First-principles data

tetragonal TaCoAu$_2$ (space group P4mm); DFT (r2SCAN); density 16.5 g/cm³
cubic Co$_4$BeSi$_8$ (space group Pm-3m); DFT (r2SCAN); density 5.09 g/cm³; energy above competing phases 91 meV/atom; cohesive energy 4.90 eV/atom; states at Fermi level 0.16 per eV per atom
BaDy2CuO5 (space group Pnma); PBE+D3; volume 14 Å³/atom; vs expt.: volume 13.81 Å³/atom (diffraction)
rhombohedral Zr$_5$P$_2$Te$_4$ (space group R-3m); r2SCAN+rVV10; formation energy -1.3 eV/atom